Formula & Space group & Case & Theory & Mean atomic volume [A^3/atom] & experiment \\
\hline
Mg3CdSe4 & Cm & - & r²SCAN & 26.9 & - \\
cubic TiRh2In & Fm-3m & - & TM & 15.5 & - \\
elpasolite Cs2NaYbCl6 & - & (001)-plane biaxial strain: +2.4% & r²SCAN & 31.2 & - \\
monoclinic KSb(CO3)2 & C2/c & - & r²SCAN & 15.1 & - \\
orthorhombic Sr2NiAgSi6 & Amm2 & - & HSE06 & 18.4 & - \\
Ba2ScNaO4 & P4/mmm & - & PBEsol & 18.4 & - \\
tetragonal CaAg2Zn2 & I4/mmm & - & SG4 & 19.5 & - \\
alpha-Li3N & - & - & RPBE & 11.5 & volume 11.36 Å³/atom (diffraction) \\